Laboratory data

formula	unit cell volume (experimental)
V3Au (A15, Pm-3n, 8 atoms per cell)	115.9 Å³, or 14.49 Å³ per atom
TiCo2 (cubic, Fd-3m, 24 atoms per cell)	301.3 Å³, or 12.55 Å³ per atom
Eu2Ge2Se5 (P21/c, Z = 4, diffraction)	938.4 Å³, or 26.07 Å³ per atom
KNaEuTaO5 (P4/nmm, 18 atoms per cell, 294 K, diffraction)	266.1 Å³, or 14.78 Å³ per atom
VSe (hexagonal, P63/mmc, 4 atoms per cell)	66.73 Å³, or 16.68 Å³ per atom
K2CoH4Se2O10 (P-1, 19 atoms per cell, diffraction)	237.9 Å³, or 12.52 Å³ per atom
Sr2IrO4 (I41/acd, 56 atoms per cell, 300 K, laboratory powder XRD)	779.5 Å³, or 13.92 Å³ per atom
PbI2 (R-3m, hexagonal axes, 9 atoms per cell, diffraction)	376.5 Å³, or 41.84 Å³ per atom
Rb3NiO2 (P41212, 24 atoms per cell, 303 K, powder X-ray diffraction)	578.5 Å³, or 24.10 Å³ per atom
UN (NaCl type, Fm-3m, 8 atoms per cell)	116.5 Å³, or 14.56 Å³ per atom
V3B2 (P4/mbm, 10 atoms per cell, diffraction)	100.2 Å³, or 10.02 Å³ per atom
LaMg (CsCl type, Pm-3m, Z = 1, 298 K)	62.33 Å³, or 31.17 Å³ per atom
ReB2 (P63/mmc, Z = 2, synchrotron powder XRD)	54.54 Å³, or 9.09 Å³ per atom
Ar (fcc, Fm-3m, 4 atoms per cell, single crystal, 0 K)	153.1 Å³, or 38.28 Å³ per atom
SrMgH4 (Cmc21, Z = 4, 295 K, neutron powder diffraction)	302.6 Å³, or 12.61 Å³ per atom
Si2H2O3 (R-3, hexagonal axes, Z = 12, 100 K, diffraction)	1075 Å³, or 12.79 Å³ per atom